{"compound": "ZrFeCo", "space_group": "Imma", "method": "r2SCAN meta-GGA", "volume [Å³/atom]": 14.4}
{"compound": "C10H5ClO3", "space_group": "P-1, No. 2", "method": "r2SCAN+rVV10", "volume [Å³/atom]": 10.5, "experiment": "volume 10.95 Å³/atom (100 K, diffraction)"}
{"compound": "hexagonal WC", "space_group": "P-6m2, No. 187", "method": "DFT (PBE)", "volume [Å³/atom]": 10.5, "experiment": "volume 10.38 Å³/atom (300 K, diffraction)"}
{"compound": "Ti3Mo3B4", "space_group": "Amm2", "method": "r2SCAN meta-GGA", "volume [Å³/atom]": 11.3}
{"compound": "Rb2SeI4", "space_group": "I4/mmm, No. 139", "method": "r2SCAN+rVV10", "volume [Å³/atom]": 44.8}
{"compound": "Sc2Bi2Sb2Te9", "space_group": "Cm, No. 8", "system": "at a pressure of 4 GPa", "method": "rev-vdW-DF2", "volume [Å³/atom]": 29.8}
{"compound": "LaSb3O9", "space_group": "Cmcm, No. 63", "method": "r2SCAN meta-GGA", "volume [Å³/atom]": 13.2, "experiment": "LaSb3O9 (P21/m): volume 13.25 Å³/atom (293 K, diffraction)"}
{"compound": "Hf2VPt", "space_group": "P4/mmm, No. 123", "method": "r2SCAN meta-GGA", "volume [Å³/atom]": 18.1}
{"compound": "LaNiRhGaP", "space_group": "P4/nmm, No. 129", "method": "r2SCAN meta-GGA", "volume [Å³/atom]": 16.7}
{"compound": "BaPrCuTe3", "space_group": "Cmcm, No. 63", "method": "r2SCAN+rVV10", "volume [Å³/atom]": 32.5}
{"compound": "MoZn2Al", "space_group": "P4/mmm, No. 123", "method": "OFR2", "volume [Å³/atom]": 14.1}
{"compound": "TaMo2Pt", "space_group": "P4_2/mmc, No. 131", "method": "MACE-MPA-0 (machine-learned potential)", "volume [Å³/atom]": 16.2}